Computed values

Task: estimate the r2SCAN meta-GGA result for Ga2InAu in P2_1/m.
Answer: formation energy -0.09 eV/atom

Task: estimate the DFT (PBEsol) result for GaTlSrP2 in C2/m (remark: doubtful: it relaxed to a cell whose proportions differ from the given one's by over 8%).
Answer: formation energy -0.53 eV/atom

Q: What does r2SCAN meta-GGA give for Zn2Li2RbCsO4 in C222?
A: The formation energy is -1.68 eV/atom.

Task: estimate the r2SCAN meta-GGA result for RhAsP in P21/c.
Answer: formation energy -0.67 eV/atom

Task: estimate the SCAN+rVV10 result for InSbSe2 in C2/m (remark: doubtful: it includes the strain energy of another functional's geometry).
Answer: formation energy -0.36 eV/atom

Q: What does r2SCAN meta-GGA give for Bi2RuScO6 in P4/mmm?
A: The formation energy is -1.59 eV/atom.

Q: What does r2SCAN+rVV10 give for C10H9ClN2O in P-1?
A: The formation energy is -0.11 eV/atom.

Q: What does r2SCAN meta-GGA give for Al2Co in Fd-3m?
A: The formation energy is -0.39 eV/atom.

Task: estimate the DFT (PBE) result for monazite-type samarium phosphate.
Answer: formation energy -2.97 eV/atom
Experimentally, it has a formation enthalpy of -1966 kJ/mol (monazite, powder, 298.15 K, high temperature drop solution calorimetry).

Q: What does PET-OMat-S (machine-learned potential) give for a 2D slab of SnWSeS3?
A: The formation energy is -0.26 eV/atom.

Task: estimate the r2SCAN meta-GGA result for Tc2Sr3O7 in I4/mmm.
Answer: formation energy -2.54 eV/atom

Task: estimate the r2SCAN-L result for Sc4SnSbTe2 in P2/m (remark: doubtful: it includes the strain energy of another functional's geometry).
Answer: formation energy -1.07 eV/atom

Task: estimate the r2SCAN+U result for NpInNaCl6 in P-31c.
Answer: formation energy -1.86 eV/atom

Q: What does rev-vdW-DF2 give for SnTiS2Te2 in P-3m1 (remark: doubtful: it relaxed to a cell whose proportions differ from the given one's by over 8%)?
A: The formation energy is -0.65 eV/atom.

Q: What does r2SCAN meta-GGA give for IrNbZr2 in Ama2?
A: The formation energy is -0.47 eV/atom.

Q: What does HSE06 hybrid DFT give for UPt2Si2 in I4/mmm (remark: doubtful: it includes the strain energy of another functional's geometry)?
A: The formation energy is -1.02 eV/atom.

Q: What does DFT-LDA give for Cu2Ag in Immm (remark: doubtful: it includes the strain energy of another functional's geometry)?
A: The formation energy is 0.09 eV/atom.

Task: estimate the r2SCAN+rVV10 result for C8H6N2O2 in P-1.
Answer: formation energy -0.15 eV/atom

Task: estimate the HSE06 hybrid DFT result for C53O in F-43m.
Answer: formation energy 0.19 eV/atom

Q: What does LAK give for GdMnO3 (gadolinium manganite) in Pnma?
A: The formation energy is -2.99 eV/atom.

Task: estimate the DFT-LDA result for VNaF3 in Imma (remark: doubtful: it includes the strain energy of another functional's geometry).
Answer: formation energy -2.67 eV/atom

Q: What does r2SCAN meta-GGA give for Fe3Al (triiron aluminide) in R-3m?
A: The formation energy is -0.13 eV/atom.
In experiments on Fe3Al (Fm-3m), the formation enthalpy is -78 kJ/mol (assessed experimental data).

Task: estimate the r2SCAN meta-GGA result for Mg2Pt5Si3 in Cmc21.
Answer: formation energy -0.77 eV/atom

Q: What does r2SCAN+rVV10 give for Au2Ag3Sb in P-62m?
A: The formation energy is 0.02 eV/atom.